Simulation summary

[r²SCAN] LaYCr2C3 [Cm, no. 8]: logarithmic volume derivative of the magnetic moment = 5.19, bulk modulus of elasticity = 132 GPa
[SevenNet-0+D3(BJ) (machine-learned potential)] In2Ga2Se3Te [Cm], -1% biaxial strain in the (100) plane: wavenumber of the lowest-lying optical phonon at the Brillouin zone centre (negative if imaginary) = 31.20 cm^-1
[r²SCAN+rVV10] Hg8S [P-62m, no. 189]: calculated energy gap = 0.00 eV
[HSE06] beta-silver metavanadate [Cm, no. 8]: mean atomic volume = 13.9 Å³/atom [measured: AgVO3 (C2/c): volume 14.08 Å³/atom (diffraction)]
[r²SCAN] Sc2MgN [P63/mmc, no. 194], (10-11) slab: E_surf = 1.26 J m⁻²
[RPBE] beta-ruthenium tetraphosphide [P-1, no. 2]: ΔE_f = -0.42 eV/atom
[HSE06 + spin-orbit coupling] NbGa3 [I4/mmm], holes: thermoelectric power (TEP) at 600 K with doping of 1e+18 per cubic centimetre = -1 uV/K, thermoelectric power (TEP) at 600 K with doping of 1e+19 per cubic centimetre = -1 uV/K, thermoelectric power (TEP) at 600 K with doping of 1e+20 per cubic centimetre = 1 uV/K, thermoelectric power (TEP) at 600 K with doping of 1e+21 per cubic centimetre = 26 uV/K
[r²SCAN+rVV10] RbInThBr6 [P-31c]: splitting of the top two valence bands = 0.00 eV
[HSE06 + spin-orbit coupling] BiP5 [P21/m], electrons: peak thermoelectric power factor per relaxation time at 300 K = 6.6 ×10¹⁰ W/(m K² s), peak thermoelectric power factor per relaxation time at 600 K = 18 ×10¹⁰ W/(m K² s), peak thermoelectric power factor per relaxation time at 900 K = 28 ×10¹⁰ W/(m K² s)
[PET-OMat-S (machine-learned potential)] Y3Sb2Se [P-3m1, no. 164]: wavenumber of the lowest-lying optical phonon at the Brillouin zone centre (negative if imaginary) = 79.48 cm^-1
[r²SCAN+U] Zn2Mo3O8 [P63mc, no. 186]: mean Bader charge on zinc atoms = 1.40 e, mean Bader charge on molybdenum atoms = 2.16 e, mean Bader charge on oxygen atoms = -1.16 e
[r²SCAN] LaCeAg2O2Se2 [P4mm, no. 99]: net spin moment = 0.00 μB per atom
[r²SCAN] LiMg2Rh [Fm-3m, no. 225]: interband contribution to ε_2 at 3 eV = 9.0, interband contribution to ε_2 at 5 eV = 2.3
[r²SCAN + spin-orbit coupling] BiInTe [Pnma] (remark: The undoped crystal's own electrons and holes change the coefficient by 10 μV/K or more up to 10¹⁹ per cm³ at 600 K and up to 10²⁰ at 900 K, and the second set's often at heavier doping and lower temperature too. Those values, of which some even have their sign reversed, hang on the gap, and on giving electrons and holes the same relaxation time. r2SCAN usually makes a gap too narrow. HSE06 gives these bands a gap of 0.37 eV): intrinsic Seebeck coefficient along the c axis at 300 K = -260 uV/K, intrinsic Seebeck coefficient along the c axis at 600 K = -124 uV/K, intrinsic Seebeck coefficient along the c axis at 900 K = -119 uV/K
[r²SCAN] Hf2VCr3 [R-3m, no. 166]: worst-axis ρ_0λ = 17.2 ×10⁻¹⁶ Ω m², transport spin polarization P_t = 1 %
[r²SCAN+rVV10] MgZnBr4 [C2/m]: effective hole mass for density of states calculations = 6.7 m₀, N_v at 300 K = 4.4e+20 cm⁻³, splitting of the top two valence bands = 0.00 eV